Task: estimate the r2SCAN+rVV10 result for cubic C(111) with a SrGeO3(10-1) overlayer.
Answer: shortest interfacial contact distance 1.41 angstrom

Task: estimate the r2SCAN result for Zr3Ag2 [I4/mmm].
Answer: ħω_p 3.30 eV, Fermi velocity vF (rms) 3.51 ×10⁵ m/s, ρ0λ product 18.3 ×10⁻¹⁶ Ω m², lowest Drude plasma frequency 3.12 eV, maximum plasma frequency 3.39 eV and product of bulk resistivity and mean free path (ρ0λ) along the optimal axis 17.2 ×10⁻¹⁶ Ω m²

Q: What does r2SCAN+rVV10 give for CuAsS [R-3m]?
A: The cell volume per atom is 18.6 Å^3/atom.
In the lab, CuAsS (Pnma) shows a volume of 19.35 Å³/atom (298 K, diffraction).

Q: What does r2SCAN+rVV10 give for BaCuMnTe3 [Cmcm]?
A: The slope of ln(magnetic moment) vs. ln(volume) is 0.34 and the hydrostatic bulk modulus is 41.6 GPa.

Task: estimate the r2SCAN result for Ba3Lu2O5F2 [I4/mmm].
Answer: ΔE_hull 1 meV per atom, crystal binding energy relative to isolated atoms 6.17 eV per atom and mass density 7.01 g/cm3

Q: What does r2SCAN give for ScAl3 [P63/mmc]?
A: The ⟨ε2^inter⟩ (800–2500 nm) is 43.

Task: estimate the r2SCAN result for Fe11Si [Cmmm] (at 6 GPa).
Answer: theoretical energy gap 0.00 eV

Q: What does r2SCAN give for CoRu2B [Pnma]?
A: The cell volume per atom is 11.0 Å^3/atom.

Task: estimate the r2SCAN result for Sr2Rh4CuSb3 [P-4m2].
Answer: elastic constant C11 141 GPa, elastic constant C12 72.5 GPa, elastic constant C13 102 GPa, elastic constant C33 147 GPa, elastic constant C44 41.2 GPa and elastic constant C66 32.3 GPa

Task: estimate the optB86b-vdW result for a (001) film of GeTe2 (about 12 Å thick, with S for the outermost Te).
Answer: theoretical energy gap 0.35 eV

Q: What does r2SCAN give for VMo4 [R-3m]?
A: The formation energy from the elements is -0.09 eV per atom.

Q: What does HSE06 give for Ba2PmMoO6 [C2/m] (remark: 4f levels left out)?
A: The theoretical energy gap is 1.25 eV.

Q: What does r2SCAN give for beta-Li3PO4 [Pmn21] (at 300 K)?
A: The frequency at 50% cumulative lattice thermal conductivity for 100 nm grains is 118 cm^-1 and the frequency at 90% cumulative lattice thermal conductivity for 100 nm grains is 225 cm^-1.

Task: estimate the r2SCAN+rVV10 with HSE06 band edges result for antisite sulfur on the germanium sublattice in Ge4SeS3 [P-1] (site 2i at 0.24 0.86 0.37, in the growth that favours it most).
Answer: E_f(q = +2, EF = E_VBM) 2.38 eV, E_f(q = +1, EF = E_VBM) 2.38 eV, E_f(q = 0, EF = E_VBM) 2.13 eV, E_f(q = -1, EF = E_VBM) 3.03 eV and E_f(q = -2, EF = E_VBM) 3.42 eV

Task: estimate the r2SCAN result for SrCaAg2 [Amm2].
Answer: ρλ product along the least favorable axis 19.5 ×10⁻¹⁶ Ω m²

Q: What does r2SCAN give for La8Al2Sn [Immm]?
A: The density of electronic states at εF is 1.10 per eV per atom.

Task: estimate the r2SCAN result for Ba6Sr2Ca [P21/m].
Answer: Ba 5p electron count per atom (filled states) 6.0 and band center ε_5p − EF of occupied Ba states -14.65 eV

Q: What does r2SCAN give for MgRh4Ir [C2/m]?
A: The imaginary part of the dielectric constant due to interband transitions at 0.5 eV is 181, the imaginary part of the dielectric constant due to interband transitions at 0.75 eV is 121, the imaginary part of the dielectric constant due to interband transitions at 1 eV is 87, the imaginary part of the dielectric constant due to interband transitions at 1.25 eV is 65, the imaginary part of the dielectric constant due to interband transitions at 1.5 eV is 45 and the imaginary part of the dielectric constant due to interband transitions at 2 eV is 27.

Task: estimate the r2SCAN+SOC result for p-type conduction in Ag5PS4Cl2 [Amm2].
Answer: maximum S²σ/τ at 300 K 15 ×10¹⁰ W/(m K² s), maximum S²σ/τ at 600 K 30 ×10¹⁰ W/(m K² s) and maximum S²σ/τ at 900 K 40 ×10¹⁰ W/(m K² s)

Q: What does r2SCAN give for SrWON2 [Pca21]?
A: The DOS effective mass md* of the conduction band is 1.4 m₀, the effective density of states in the conduction band at 300 K is 4e+19 cm^-3, the ΔE to next CB is 0.00 eV, the hole eff. mass is 1.6 m₀, the hole DOS mass mdh is 6.1 m₀ and the NV (300 K) is 3.8e+20 cm^-3.

Q: What does r2SCAN give for TlPd2F5 [Imma]?
A: The average atomic basin volume of thallium from Bader analysis is 29.9 Å3, the average atomic basin volume of palladium from Bader analysis is 15.6 Å3 and the average atomic basin volume of fluorine from Bader analysis is 13.6 Å3.

Task: estimate the r2SCAN+rVV10 result for C3H5NS2 [P-1].
Answer: phonon contribution to the Helmholtz free energy (T = 50 K) 203 meV per atom, phonon contribution to the Helmholtz free energy (T = 100 K) 201 meV per atom, phonon contribution to the Helmholtz free energy (T = 200 K) 194 meV per atom, phonon contribution to the Helmholtz free energy (T = 298 K) 182 meV per atom, phonon contribution to the Helmholtz free energy (T = 600 K) 127 meV per atom and phonon contribution to the Helmholtz free energy (T = 1000 K) 17 meV per atom

Q: What does r2SCAN+rVV10 give for C2H3N3S [P21/c]?
A: The specific heat at constant volume at 298 K is 0.969 J/(g K).

Task: estimate the r2SCAN result for cotunnite-type CaH2 [Pnma] (at 300 K).
Answer: cubic-to-harmonic force ratio in percent at classical thermal displacements 19, percentage contribution of four-phonon processes to the scattering of heat-carrying phonons 10 and Wigner coherence term as a percentage of total κL 2